Calculated properties

Task: estimate the r²SCAN+rVV10 result for calcium lanthanum sulfide (CaLa$_{4}$S$_{5}$) in I4/m (remark: metallic, and in good metals electrons carry most of the heat).
Answer: bulk over shear modulus 1.88, longitudinal sound speed 5.27 km/s, transverse sound speed 2.94 km/s, mean sound speed 3.27 km/s, Debye temperature 334 K and minimum lattice thermal conductivity 0.73 W/(m K)

Q: What does DFT-r2SCAN give for RhNb3S6 in P-1?
A: The sunlight absorbed by an opaque piece is 54 %, the daylight through a 10 nm film is 37 %, the width of hyperbolic range is 0.00 eV and the mean interband ε2 from 800 to 2500 nm is 27.

Task: estimate the DFT-r2SCAN result for D03 Fe$_{3}$Si.
Answer: largest atomic moment 2.65 μB, magnetisation 1.72 T, size of the spin polarisation at Fermi level 40 % and lead of parallel spins over the best other order 80 meV per magnetic atom
As measured, it has an ordered moment of 1.2 μB (for Fe) and a saturation magnetisation of 1.24 T.

Task: estimate the DFT-r2SCAN result for the Ti-V-Al compound TiV$_{6}$Al in Amm2.
Answer: states at the Fermi level per eV per atom of its element (Ti 3d) 0.95, states at the Fermi level per eV per atom of its element (V 3d) 0.74 and states at the Fermi level per eV per atom of its element (Al 3p) 0.068

Q: What does rev-vdW-DF2 give for Pt$_{2}$SnZrS$_{2}$Se$_{6}$ in Pm (1:1 superlattice)?
A: The hole mass (harmonic mean over directions) is 0.427 m_e.

Task: estimate the DFT-r2SCAN result for BeB$_{2}$C$_{2}$ in Pmmn (at a temperature of 600 K).
Answer: lattice thermal conductivity 50 W/(m K), isotopically pure lattice thermal conductivity 52 W/(m K), lattice thermal conductivity in 100 nm grains 33 W/(m K), lattice thermal diffusivity 12 mm²/s, isochoric heat capacity 4.07 MJ/(m³ K) and heat capacity weighted anharmonic linewidth percent of frequency 1.1

Q: What does DFT-r2SCAN give for titanium nickel phosphide (TiNiP$_{2}$) in P4/nmm?
A: The field gradient Vzz (Ti) is -0.78 ×10²¹ V/m², the field gradient's asymmetry (Ti) is 0.00, the quadrupole coupling size (Ti) is 4.64 MHz, the highest NQR line (Ti) is 0.995 MHz, the field gradient Vzz (Ni) is 3.29 ×10²¹ V/m² and the field gradient's asymmetry (Ni) is 0.00.

Task: estimate the r²SCAN+rVV10 result for CaSrAsI in R3m.
Answer: theoretical least direct gap with spin-orbit coupling 1.96 eV

Task: estimate the DFT-r2SCAN result for the Cr-Fe-Ni compound CrFe$_{4}$Ni in F-43m.
Answer: lowest optical phonon at the zone centre (negative if imaginary) 80.69 cm⁻¹

Task: estimate the DFT-PBEsol result for a substitutional cadmium impurity at the aluminum site in Ta-Ir-Co-Al compound TaIrCoAl in R3m (substituted fraction x = 1/8) (remark: doubtful: the moment doesn't fit the electron count, so bands are partly filled on this k-mesh).
Answer: theoretical gap between filled and empty levels 0.000 eV

Task: estimate the DFT-HSE06 result for lithium scandium iridium antimonide (LiScIrSb) in F-43m.
Answer: theoretical least direct gap 1.54 eV, theoretical band gap with spin-orbit coupling 1.39 eV and theoretical least direct gap with spin-orbit coupling 1.42 eV

Task: estimate the DFT-r2SCAN result for yttrium vanadium iridium germanide (Y$_{2}$VIr$_{4}$Ge$_{3}$) in P-4m2.
Answer: states at the Fermi level per eV per atom of its element (Y 4d) 0.63, states at the Fermi level per eV per atom of its element (V 3d) 1.04, states at the Fermi level per eV per atom of its element (Ir 5d) 0.38, states at the Fermi level per eV per atom of its element (Ge 4s) 0.039 and states at the Fermi level per eV per atom of its element (Ge 4p) 0.33